Q: What does r²SCAN, quasi-harmonic to first order, at constant pressure, with the electrons' part, if any give for tetragonal Cs3P7 [P41]?
A: The CP (r²SCAN, T = 300 K) is 229 J/(mol K).

Task: estimate the a learned potential, harmonic, on a structure that the potential relaxed and DFT didn't result for BaSr4O5 [I4/mmm].
Answer: first phononic band gap edge ratio from a machine-learned interatomic potential (upper/lower, 1 when there is no gap) 1, vibrational zero-point energy calculated with a machine learning force field 39.5 meV per atom and vibrational entropy at 298 K by a learned potential 288 J/(mol K)

Q: What does a learned potential, quasi-harmonic to first order, at constant pressure, on a structure that the potential relaxed and DFT didn't give for cubic KCaAsO3 [P213]?
A: The molar heat capacity Cp at 300 K using a machine-learning force field is 125.4 J/(mol K).

Q: What does PET-OMAD-S (machine-learned potential) give for NaTiS2 [R-3m]?
A: The lowest zone-center optical phonon frequency (negative if imaginary) is 151.8 cm-1, the mean linear thermal expansivity at 300 K is 15.63 10⁻⁶/K, the in-plane (⊥ c) coefficient of linear thermal expansion at 300 K is 17.58 10⁻⁶/K, the CTE ∥ c at 300 K is 11.73 10⁻⁶/K, the mode-averaged Grüneisen parameter at T = 300 K is 1.385 and the Cp(300 K) is 92.48 J/(mol K).

Q: What does PBEsol, quasi-harmonic to first order, at constant pressure give for tetragonal U3Zr2Ir15 [P4/mmm]?
A: The molar heat capacity Cp at 300 K using the PBEsol functional is 494 J/(mol K).

Q: What does a learned potential, harmonic, at constant volume, on a structure that the potential relaxed and DFT didn't give for BaSnCl4 [Amm2]?
A: The harmonic heat capacity at 298 K by a learned potential is 144.6 J/(mol K).

Q: What does PBEsol, harmonic, at constant volume give for K2Li2Th3P4 [P3m1] (element: K)?
A: The harmonic lattice specific heat at 298 K computed with the PBEsol functional is 250 J/(mol K).

Q: What does DFT-PBEsol give for orthorhombic HgCdSeTe [Pmm2]?
A: The lowest zone-center optical phonon frequency (negative if imaginary) is 24.51 cm-1, the mode-averaged Grüneisen parameter at T = 300 K is 0.435, the Cp(300 K) is 97.40 J/(mol K) and the entropy at 298.15 K is 195.00 J/(mol K).

Task: estimate the a learned potential, harmonic, on a structure that the potential relaxed and DFT didn't result for Ta5NiH4 [P-4m2] (element: H).
Answer: first phononic band gap edge ratio from a machine-learned interatomic potential (upper/lower, 1 when there is no gap) 5.5, vibrational zero-point energy calculated with a machine learning force field 115.9 meV per atom, vibrational entropy at 298 K by a learned potential 244 J/(mol K), hydrogen phonon band centre from a machine-learned interatomic potential 1370 cm-1 and rms displacement of H along one axis at 298 K from a machine-learned potential 0.128 Å

Q: What does DFT-PBEsol give for zinc-blende CdS [F-43m]?
A: The mode-averaged Grüneisen parameter at T = 300 K is 0.450, the Cp(300 K) is 46.32 J/(mol K) and the entropy at 298.15 K is 72.48 J/(mol K).
As measured, CdS (P63mc) has a Grüneisen parameter of 0.61 (298 K) and a heat capacity of 49.62 J/(mol K) (300 K). As measured, CdS (greenockite, P63mc) has a standard entropy of 16.8 cal/(mol K) (298.15 K).

Q: What does PET-OMAD-S (machine-learned potential) give for wurtzite InN [P63mc] (at 3 GPa)?
A: The entropy at 298.15 K is 46.18 J/(mol K).
In experiments on InN (hexagonal, P63mc) at ambient pressure, the standard entropy is 43.5 J/(mol K) (298 K).

Q: What does r²SCAN, harmonic give for rhombohedral Ca4SiO6 [R-3c] (element: Ca)?
A: The band-edge frequency ratio f_upper/f_lower of the first phononic bandgap calculated with r2SCAN (1 if no gap exists) is 1, the DFT-r2SCAN zero point energy is 67.2 meV per atom, the r2SCAN phonon entropy Sph(298 K) is 190 J/(mol K), the mean vibration frequency of calcium atoms with the r²SCAN meta-GGA is 237 cm-1, the mean force constant of Ca (r2SCAN) is 157 N/m and the 1D u_rms(Ca) at 0 K (r2SCAN) is 0.0457 Å.

Q: What does DFT-PBEsol give for rhombohedral K4ZnAsP [R3m]?
A: The mean linear thermal expansivity at 300 K is 26.54 10⁻⁶/K, the in-plane (⊥ c) coefficient of linear thermal expansion at 300 K is 33.90 10⁻⁶/K, the CTE ∥ c at 300 K is 11.81 10⁻⁶/K, the mode-averaged Grüneisen parameter at T = 300 K is 1.191, the Cp(300 K) is 173.18 J/(mol K) and the entropy at 298.15 K is 302.19 J/(mol K).

Q: What does a learned potential, harmonic, at constant volume, on a structure that the potential relaxed and DFT didn't give for rhombohedral Li2TiTeO6 [R3]?
A: The harmonic heat capacity at 298 K by a learned potential is 178 J/(mol K).

Task: estimate the r²SCAN with the coupling to phonons result for beta-MoB2 [R-3m].
Answer: Sommerfeld constant γ from r2SCAN 3.00 mJ/(mol K²)
When MoB2 (phase not stated) is measured, the Sommerfeld coefficient is 3.39 mJ/(mol K²).

Q: What does DFT-PBEsol give for D022 TaAl3 [I4/mmm]?
A: The mean linear thermal expansivity at 300 K is 8.781 10⁻⁶/K, the mode-averaged Grüneisen parameter at T = 300 K is 1.563, the Cp(300 K) is 89.28 J/(mol K) and the entropy at 298.15 K is 96.16 J/(mol K).
When it is measured, the linear thermal expansion coefficient is 11.7 10⁻⁶/K.

Q: What does PBEsol, harmonic give for rock-salt TiN [Fm-3m] (element: N)?
A: The ω_upper/ω_lower for the first phonon band gap (PBEsol, 1 if none) is 1.69, the ZPE (PBEsol) is 74.4 meV per atom, the vibrational entropy at 298 K (PBEsol) is 29.6 J/(mol K), the harmonic lattice specific heat at 298 K computed with the PBEsol functional is 36.4 J/(mol K), the N-projected mean phonon frequency from PBEsol is 539 cm-1 and the single-axis r.m.s. vibration amplitude of nitrogen at 298 K calculated with the PBEsol functional is 0.057 Å.
Experimentally, it has a standard entropy of 7.24 cal/(mol K) (298 K, nonstoichiometric compound) and a heat capacity of 36.8 J/(mol K) (cubic).

Q: What does DFT-PBEsol give for B1 ScN?
A: The mean linear thermal expansivity at 300 K is 7.643 10⁻⁶/K, the mode-averaged Grüneisen parameter at T = 300 K is 1.756, the Cp(300 K) is 38.04 J/(mol K) and the entropy at 298.15 K is 29.70 J/(mol K).
In the lab, it shows a linear thermal expansion coefficient of 8.4 10⁻⁶/K (face-centred cubic, 293 to 1343 K), a heat capacity of 37.1 J/(mol K) (298.15 K) and a standard entropy of 29.7 J/(mol K) (298.15 K).

Task: estimate the PBEsol, harmonic result for NaCaGdF6 [P3].
Answer: vibrational entropy at 298 K (PBEsol) 221.4 J/(mol K), PBEsol frequency of the softest cell-doubling mode (negative values denote imaginary modes) 69 cm-1, highest zone-centre vibrational frequency in PBEsol neglecting LO–TO splitting 418 cm-1, ⟨ωph⟩ from PBEsol 244 cm-1, ZPE (PBEsol) 45.3 meV per atom and ω_upper/ω_lower for the first phonon band gap (PBEsol, 1 if none) 1

Task: estimate the PET-OMAD-S (machine-learned potential) result for rock salt NaBr [Fm-3m].
Answer: mean linear thermal expansivity at 300 K 40.61 10⁻⁶/K, mode-averaged Grüneisen parameter at T = 300 K 1.655, Cp(300 K) 51.54 J/(mol K) and entropy at 298.15 K 86.74 J/(mol K)
As measured, it has a linear thermal expansion coefficient of 41.8 10⁻⁶/K (300 K), a Grüneisen parameter of 1.56 (298.15 K, thermodynamic), a heat capacity of 50.8 J/(mol K) (275.63 K) and a standard entropy of 20.1 cal/(mol K) (298 K, heat capacity integration).

Q: What does PET-OMAD-S (machine-learned potential) give for zinc blende SnC [F-43m]?
A: The mean linear thermal expansivity at 300 K is 4.346 10⁻⁶/K, the mode-averaged Grüneisen parameter at T = 300 K is 0.867, the Cp(300 K) is 37.20 J/(mol K) and the entropy at 298.15 K is 41.04 J/(mol K).

Q: What does PET-OMAD-S (machine-learned potential) give for trigonal CaMg2Bi2 [P-3m1] (external pressure of 4 GPa)?
A: The lowest zone-center optical phonon frequency (negative if imaginary) is 63.69 cm-1, the mean linear thermal expansivity at 300 K is 11.94 10⁻⁶/K, the in-plane (⊥ c) coefficient of linear thermal expansion at 300 K is 11.52 10⁻⁶/K, the CTE ∥ c at 300 K is 12.80 10⁻⁶/K, the mode-averaged Grüneisen parameter at T = 300 K is 1.273 and the Cp(300 K) is 119.65 J/(mol K).

Task: estimate the a learned potential, harmonic, at constant volume, on a structure that the potential relaxed and DFT didn't result for BaTeF6 [Pm].
Answer: harmonic heat capacity at 298 K by a learned potential 171.2 J/(mol K)

Q: What does a learned potential, harmonic, at constant volume, on a structure that the potential relaxed and DFT didn't give for tetragonal TaMoRuSb [P4/nmm] (element: Sb)?
A: The harmonic heat capacity at 298 K by a learned potential is 94.8 J/(mol K).

Q: What does self-consistent phonons (a learned potential corrected by PBEsol, on DFT's structure as the potential relaxed it when warm) give for IrPS [Pmn21] (temperature: 300)?
A: The static frequency ω of the lowest-lying unit-cell-doubling phonon at T = 300 K by SCPH on a PBEsol-corrected potential is 78 cm-1, the lowest optical phonon frequency at Γ in the static limit at 300 K from SCPH with a PBEsol-corrected interatomic potential is 130 cm-1, the V(300 K) from SCPH with a PBEsol-corrected MLIP is 15.46 Å^3/atom and the vibrational entropy at 300 K by SCPH in a potential corrected to PBEsol is 62.1 J/(mol K).

Task: estimate the a learned potential, harmonic, at constant volume, on a structure that the potential relaxed and DFT didn't result for tetragonal Ba2Sr3O5 [I4/mmm].
Answer: harmonic heat capacity at 298 K by a learned potential 227 J/(mol K)

Task: estimate the a learned potential, harmonic, on a structure that the potential relaxed and DFT didn't result for orthorhombic LaTc4Si2 [Cmmm].
Answer: first phononic band gap edge ratio from a machine-learned interatomic potential (upper/lower, 1 when there is no gap) 1.13, vibrational zero-point energy calculated with a machine learning force field 40.9 meV per atom and vibrational entropy at 298 K by a learned potential 189.0 J/(mol K)

Task: estimate the a learned potential, harmonic, at constant volume, on a structure that the potential relaxed and DFT didn't result for triclinic Cs2Rh3Nb3Te12 [P1] (element: Cs).
Answer: harmonic heat capacity at 298 K by a learned potential 478 J/(mol K)

Q: What does a learned potential, harmonic, on a structure that the potential relaxed and DFT didn't give for NaPb2SbTe4 [C2/m]?
A: The first phononic band gap edge ratio from a machine-learned interatomic potential (upper/lower, 1 when there is no gap) is 1, the vibrational zero-point energy calculated with a machine learning force field is 15.7 meV per atom and the vibrational entropy at 298 K by a learned potential is 402.4 J/(mol K).

Task: estimate the DFT-PBEsol result for rock-salt TiC [Fm-3m].
Answer: mean linear thermal expansivity at 300 K 5.508 10⁻⁶/K, mode-averaged Grüneisen parameter at T = 300 K 1.565, Cp(300 K) 34.08 J/(mol K) and entropy at 298.15 K 23.68 J/(mol K)
When it is measured, the linear thermal expansion coefficient is 7.4 10⁻⁶/K (mean value), the heat capacity is 8.04 cal/(mol K) (293 K) and the standard entropy is 24.23 J/(mol K) (298 K).

Task: estimate the r²SCAN+rVV10, harmonic result for SbIO6 [R-3] (element: Sb).
Answer: band-edge frequency ratio f_upper/f_lower of the first phononic bandgap calculated with r2SCAN (1 if no gap exists) 1.24, DFT-r2SCAN zero point energy 78.1 meV per atom, r2SCAN phonon entropy Sph(298 K) 125.6 J/(mol K), mean vibration frequency of antimony atoms with the r²SCAN meta-GGA 236 cm-1, mean force constant of Sb (r2SCAN) 534 N/m and 1D u_rms(Sb) at 0 K (r2SCAN) 0.028 Å

Task: estimate the PBEsol+DMFT at 600 K with a fixed double counting result for tetragonal Ti4Sb2N [I4/mmm] (double counting: fixed, kelvin: 600).
Answer: share of the density of states projected onto magnetic ions at the poorer gap edge in dynamical mean-field theory (0 if there is no gap or a wide band sets it) 0.0 % and electronic heat capacity coefficient by DMFT 33.6 mJ/(mol K²)